Mg2Hg2SSe3 (space group P3m1) | vdW-DF-cx | lowest q = 0 optical phonon frequency ν<sub>opt</sub> (minus sign if imaginary) 11.89 1/cm
HfRh<sub>2</sub>Co (space group P4/mmm) | HSE06 | enthalpy of formation -0.86 eV/atom
Ba2O10P2U (space group C2/m), (100) biaxial strain, ε = +1.5% | r2SCAN | calculated E<sub>g</sub> 2.51 eV
Mg<sub>5</sub>ZnAl<sub>2</sub> (space group Cmcm) | r2SCAN | mean Bader atomic volume of magnesium 13.0 Å3 | mean Bader atomic volume of zinc 27.9 Å3 | mean Bader atomic volume of aluminum 32.9 Å3
InGeGaTe<sub>3</sub> (space group Fmm2) | PBEsol | electronic density of states near the Fermi level (within about 0.4 eV) 0.376 states/eV per atom
Ca<sub>2</sub>RhIr<sub>3</sub>Si<sub>4</sub> (space group P-4m2) | r2SCAN | ε″ (interband, 0.5 eV) 58 | ε″ (interband, 0.75 eV) 49 | ε″ (interband, 1 eV) 39 | ε″ (interband, 1.25 eV) 35 | ε″ (interband, 1.5 eV) 26 | ε″ (interband, 2 eV) 15
Zr3InC (space group C2/m) | HSE06 | electronic density of states near the Fermi level (within about 0.4 eV) 0.355 states/eV per atom
Mo<sub>2</sub>CoNi<sub>2</sub>Si<sub>4</sub> (space group P-3m1) | PBEsol | elastic modulus C<sub>33</sub> 298.5 GPa | elastic modulus C<sub>44</sub> 72.81 GPa | VRH Poisson's ratio 0.332 | polycrystalline P-wave velocity 6.712 km s⁻¹ | transverse wave speed c<sub>T</sub> in a polycrystalline solid 3.364 km s⁻¹ | elastic Debye temperature θ<sub>D</sub> 469.5 K
TiFeAs (space group P-62m) | r²SCAN+DMFT at 600 K with a fixed double counting, paramagnetic | E<sub>g</sub> (DMFT, paramagnetic) 0.0 eV | largest equal-time local moment along one axis in DMFT 1.96 μB | largest persistent on-site moment along one axis in the paramagnetic DMFT solution 1.12 μB
C<sub>22</sub>H<sub>10</sub>Br<sub>2</sub>F<sub>4</sub> (space group P-1) | r²SCAN+rVV10 | cell volume per atom 11.1 Å³ per atom [observed: volume = 11.58 Å³/atom (150 K, diffraction)]
La<sub>8</sub>P<sub>3</sub>Se<sub>4</sub>F (space group R-3m) | r²SCAN+rVV10 | principal EFG component V<sub>zz</sub> at the P site -0.60 ×10²¹ V/m² | η<sub>Q</sub>(P) 0.66 | principal EFG component V<sub>zz</sub> at the F site 0.09 ×10²¹ V/m² | η<sub>Q</sub>(F) 0.00
In<sub>3</sub>GaTeS<sub>3</sub> (space group Pm), (001) biaxial strain, ε = +1.5% | revM06 | calculated minimum direct band gap 3.458 eV
InAl<sub>4</sub>AsSb<sub>4</sub> (space group I-4), pressure: 1 GPa | HSE06 | a-axis lattice constant 9.642 Å | c-axis length 6.101 Å | mass density 4.594 g/cm³ | ⟨d<sub>NN</sub>⟩ 2.579 Å | average As-site bond length (4 nearest neighbors) 2.479 Å
Pt<sub>5</sub>AgAs (space group P4/mmm) | r2SCAN | absorption cross section per unit volume of a small sphere in water from 400 to 700 nm 16 μm²/μm³ | absorption cross section per unit volume of a small sphere in water from 700 to 1350 nm 3.7 μm²/μm³
BaZrO3 (space group Imma) | r2SCAN | ratio of bulk modulus to shear modulus 1.63 | longitudinal sound velocity 6.76 km s⁻¹ | v<sub>t</sub> 3.93 km s⁻¹ | Debye sound velocity v<sub>D</sub> 4.36 km s⁻¹ | Debye temperature T<sub>D</sub> 528 K | minimum lattice thermal conductivity 1.3 W m-1 K-1 [observed: BaZrO3 (Pm-3m): Debye temperature = 544 K (from elastic constants, ultrasonic pulse echo)]
Tl<sub>6</sub>Se<sub>2</sub>S (10-12) (space group P-3) | r²SCAN+rVV10 | surface energy 0.32 J m-2
Rh3In2Se2 (space group R-3m) | r2SCAN (remark: metallic, and in good metals electrons carry most of the heat) | ratio of bulk modulus to shear modulus 2.09 | longitudinal sound velocity 4.44 km s⁻¹ | v<sub>t</sub> 2.40 km s⁻¹ | Debye sound velocity v<sub>D</sub> 2.68 km s⁻¹ | Debye temperature T<sub>D</sub> 300 K | minimum lattice thermal conductivity 0.73 W m-1 K-1
cubic NdSe (100) on tetragonal InGaAs<sub>2</sub> (001) [zincblende (100)] | r²SCAN+rVV10 (remark: this method failed a lab check: work of separation) | interfacial work of separation 1.34 J m-2
Ca2ScSbO6 (space group Fm-3m) | GW (G0W0 from r²SCAN) | calculated E<sub>g</sub> 5.98 eV
Bi<sub>4</sub>TeS<sub>5</sub> (space group C2/m), free holes | r²SCAN with spin–orbit coupling (remark: The undoped crystal's own electrons and holes change the coefficient by 10 μV/K or more up to 10¹⁸ per cm³ at 300 K, up to 10²⁰ at 600 K and up to 10²⁰ at 900 K, and the second set's often at heavier doping and lower temperature too. Those values, of which some even have their sign reversed, hang on the gap, and on giving electrons and holes the same relaxation time. r2SCAN usually makes a gap too narrow. HSE06 gives these bands a gap of 0.33 eV) | S (900 K, doping 1e+18 cm⁻³) -121 μV/K | S (900 K, doping 1e+19 cm⁻³) -103 μV/K | S (900 K, doping 1e+20 cm⁻³) 107 μV/K | S (900 K, doping 1e+21 cm⁻³) 127 μV/K
Ca<sub>2</sub>Mn<sub>3</sub>O<sub>8</sub> (space group C2/m) | r2SCAN | G 64 GPa | Young modulus 167 GPa
Li<sub>2</sub>CaThTe<sub>4</sub> (space group P2/m) | r²SCAN+rVV10 | hole effective mass m<sub>h</sub>* at 4° from the (100) normal 0.38 m0 | valence-band hole effective mass at an angle of 4° to c 1.8 m0 | hole effective mass along [010] 2.0 m0
GaB2P3 (space group Cm), neutral P vacancy (site 1 of 6), 24-atom cell | PBEsol0 | total spin moment m<sub>s</sub> of the cell 1 μB | highest spin magnetic moment among all atomic sites 0.300 μB
ScFe<sub>2</sub>In (space group Pmma) | HSE06 | calculated E<sub>g</sub> 0.00 eV